Calculated properties

Compound	Space group	System	Functional	Remark	Result	experiment
orthorhombic RbErZnTe3	Cmcm, orthorhombic	-	r²SCAN+rVV10	-	absolute value of eQV_zz/h at the zinc nucleus 7.76 MHz; highest NQR transition frequency for Zn 2.18 MHz	-
CaEu2YbAs2O	Immm	-	r²SCAN	-	computed fundamental gap including spin–orbit effects 0.00 eV	-
rhombohedral Sb2Te2Se	R3m, rhombohedral	-	r²SCAN+rVV10	-	bulk modulus K 33 GPa	Sb2Te2Se (R-3m): bulk modulus = 44 GPa (powder, high-pressure X-ray diffraction)
monoclinic Mg2NbN3	C2/c, monoclinic	-	r²SCAN	-	high-frequency dielectric constant ε∞ (r2SCAN) 6.04	-
Heusler TmAg2In	-	-	r²SCAN	-	g(EF) 0.33 per eV per atom	-
FeSiB glass (atomic ratio Fe:Si:B = 80:8:12)	-	-	r²SCAN	a learned potential made the glass	constant-volume specific heat (harmonic approximation, 100 K) 0.236 J/(g K); constant-volume specific heat (harmonic approximation, 150 K) 0.335 J/(g K); constant-volume specific heat (harmonic approximation, 200 K) 0.393 J/(g K); constant-volume specific heat (harmonic approximation, 250 K) 0.429 J/(g K); constant-volume specific heat (harmonic approximation, 300 K) 0.452 J/(g K); constant-volume specific heat (harmonic approximation, 400 K) 0.477 J/(g K)	-
tetragonal Rb2PdI2Br4	I4/mmm, tetragonal	conduction electrons	HSE06 + spin-orbit coupling	-	Seebeck coefficient S at T = 300 K and doping concentration 1e+18 cm⁻³ -415 uV/K; Seebeck coefficient S at T = 300 K and doping concentration 1e+19 cm⁻³ -225 uV/K; Seebeck coefficient S at T = 300 K and doping concentration 1e+20 cm⁻³ -85 uV/K; Seebeck coefficient S at T = 300 K and doping concentration 1e+21 cm⁻³ -25 uV/K	-
tetragonal YCr2Fe2	I4/mmm, tetragonal	-	r²SCAN	-	G 53.0 GPa; Young's modulus 127 GPa; Poisson's ratio 0.20; mass density 6.28 g/cm³; bulk modulus 71.6 GPa; universal anisotropy index A^U 0.13	-
SrSnB2S6	R-3	-	r²SCAN	-	Fröhlich coupling constant α for electrons 2.93; polaron binding energy E_pol (electron) 68 meV; polaron effective mass m*p (electron) 1.8 m₀; Fröhlich α (holes) 2.82; hole polaron stabilization energy 66 meV; polaronic hole mass 1.8 m₀	-
YAlN2	P3m1	-3% uniaxial strain along [1-100]	r²SCAN	-	cell length a 3.395 Å; cell length c 5.535 Å; mass density 4.243 g/cm³; average nearest-neighbor distance 1.963 Å; d_min(Al–first shell) 1.852 Å; longest center-to-vertex distance in the Al coordination polyhedron 2.065 Å	-
trigonal GeSn2	P-3m1, trigonal	-	GFN1-xTB (tight binding)	-	cell volume per atom 30.7 Å^3/atom	-
hexagonal SrCoOSe	P6_3mc, hexagonal	-	r²SCAN	-	3d orbital population per Co atom (occupied states) 7.4; VBM-referenced center of mass of the occupied Co 3d partial DOS -2.30 eV; 2p orbital population per O atom (occupied states) 5.3; VBM-referenced center of mass of the occupied O 2p partial DOS -2.95 eV; 4p orbital population per Se atom (occupied states) 5.1; VBM-referenced center of mass of the occupied Se 4p partial DOS -2.97 eV	-
trigonal LaGeSbO6	P312, trigonal	-	r²SCAN	-	constant-volume specific heat capacity at 298 K 0.387 J/(g K)	-
orthorhombic BaTb2S4	Pnma, orthorhombic	T/K = 300	r²SCAN+rVV10	-	frequency at 50% cumulative lattice thermal conductivity 43 cm^-1; frequency at 90% cumulative lattice thermal conductivity 103 cm^-1	-
C15H10Cl2O	P-1	F on O's site	r²SCAN+rVV10 with HSE06 band edges	further charges may be stable	zero-phonon line for electron capture in charge state +1 1.90 eV; dFC (electron capture, initial charge state +1) 0.14 eV; average phonon energy for electron capture in charge state +1 81 meV; emission maximum assuming radiative electron capture by a center of charge +1 1.76 eV; luminescence band width at 300 K for capture of an electron by the defect with charge +1 0.26 eV	-
trigonal LuHBrI	P3m1, trigonal	-	rev-vdW-DF2	-	formation energy -1.50 eV atom⁻¹	-
PbSe	I4/mmm	-	r²SCAN+rVV10	-	Pb–Se nearest-neighbor distance 2.79 Å	-
HfZrO4	Pc	Al on Hf's site next to Al on Hf's site, an ordered alloy	PBE0	the host may rearrange around Al_Hf–Al_Hf(0)	transition level (0/2-) above Ev 2.08 eV	-
tetragonal CaAg2F8	I422, tetragonal	-	r²SCAN + spin-orbit coupling	-	intrinsic a-axis conductivity normalised by the relaxation time τ at 900 K 0.00019 ×10¹⁸ per Ω m s; intrinsic electrical conductivity in the c direction divided by the relaxation time at 900 K 0.00023 ×10¹⁸ per Ω m s	-
cubic Co2IrGa	F-43m, cubic	-	r²SCAN	-	volume magnetization μ0M 0.90 T	-
monoclinic PdN2F2	C2/m, monoclinic	-	r²SCAN+rVV10	-	4d orbital population per Pd atom (occupied states) 8.4; VBM-referenced center of mass of the occupied Pd 4d partial DOS -1.58 eV; 2p orbital population per N atom (occupied states) 3.0; VBM-referenced center of mass of the occupied N 2p partial DOS -5.31 eV; 2p orbital population per F atom (occupied states) 5.5; VBM-referenced center of mass of the occupied F 2p partial DOS -5.08 eV	-
Rb2Sc2HfS6	C2/m	-	r²SCAN+rVV10	-	4p orbital population per Rb atom (occupied states) 6.0; VBM-referenced center of mass of the occupied Rb 4p partial DOS -10.52 eV; 3d orbital population per Sc atom (occupied states) 1.6; 5d orbital population per Hf atom (occupied states) 2.6; 3p orbital population per S atom (occupied states) 4.9; VBM-referenced center of mass of the occupied S 3p partial DOS -2.03 eV	-
rhombohedral Sr3NiPtO6	R-3c, rhombohedral	T/K = 300	r²SCAN+U	-	phonon frequency at 50% of cumulative κ_lat (grain size 100 nm) 71 cm^-1; phonon frequency at 90% of cumulative κ_lat (grain size 100 nm) 218 cm^-1	-
Ca3GeO5	P4/ncc	-	r²SCAN+rVV10	-	bulk modulus K 38 GPa	-